hybrid DFT (HSE06) run on C24H24CuN6O8S2 (space group P-1) finished: magnitude of the largest Cu magnetic moment within atomic spheres = 0.74 μB
hybrid DFT (HSE06) run on Zn3HgCs2F12 (space group C2/m) finished: magnitude of the largest Hg magnetic moment within atomic spheres = 0.37 μB, magnitude of the largest F magnetic moment within atomic spheres = 0.19 μB
hybrid DFT (HSE06) run on Y3UZr2N6 (space group C2/m) finished: magnitude of the largest U magnetic moment within atomic spheres = 0.98 μB
hybrid DFT (HSE06) run on Li2Cu5Si4O14 (space group P-1) finished: magnitude of the largest Cu magnetic moment within atomic spheres = 0.77 μB
hybrid DFT (HSE06) run on U3MnK2O12 (space group R-3m) finished: magnitude of the largest Mn magnetic moment within atomic spheres = 2.60 μB
hybrid DFT (HSE06) run on Mn2LaCaO6 (space group P2_1/m) finished: magnitude of the largest Mn magnetic moment within atomic spheres = 3.14 μB [measured: La0.5Ca0.5MnO3 (alloy, Pnma): ordered moment = 3.83 μB (for Mn, 100 K, arrested ferromagnetic phase, cooled in 7 T, warmed in 3 T, neutron diffraction)]
hybrid DFT (HSE06) run on FeBi12O20 (space group I222) finished: magnitude of the largest Fe magnetic moment within atomic spheres = 3.10 μB
hybrid DFT (HSE06) run on CsTlFe2Br8 (space group P-1) finished: magnitude of the largest Fe magnetic moment within atomic spheres = 3.93 μB, magnitude of the largest Br magnetic moment within atomic spheres = 0.14 μB
hybrid DFT (HSE06) run on MnCuF6 (space group R-3) finished: magnitude of the largest Mn magnetic moment within atomic spheres = 2.54 μB, magnitude of the largest Cu magnetic moment within atomic spheres = 0.85 μB
hybrid DFT (HSE06) run on CoRbCsCl4 (space group P2_1/m) finished: magnitude of the largest Co magnetic moment within atomic spheres = 2.58 μB
hybrid DFT (HSE06) run on RhSr4O6 (space group R-3c) finished: magnitude of the largest Rh magnetic moment within atomic spheres = 0.59 μB [measured: ordered moment = 0.66 μB (for Rh, at 3 K, by neutron diffraction, on a polycrystal)]
hybrid DFT (HSE06) run on Ag2Rb3HAs4O14 (space group P-1) finished: magnitude of the largest Ag magnetic moment within atomic spheres = 0.53 μB
hybrid DFT (HSE06) run on Na3Mn2SbO6 (space group C2/m) finished: magnitude of the largest Mn magnetic moment within atomic spheres = 4.27 μB
hybrid DFT (HSE06) run on NdVO3 (space group P-1) (remark: 4f moments left out) finished: magnitude of the largest V magnetic moment within atomic spheres = 1.50 μB [measured: NdVO3 (distorted perovskite, Pnma): ordered moment = 1.2 μB (for V, 4.2 K, neutron diffraction)]
hybrid DFT (HSE06) run on V10Mg9O24 (space group P-1) finished: magnitude of the largest V magnetic moment within atomic spheres = 1.56 μB
hybrid DFT (HSE06) run on Sr2CuO6H6 (space group P2_1/c) finished: magnitude of the largest Cu magnetic moment within atomic spheres = 0.75 μB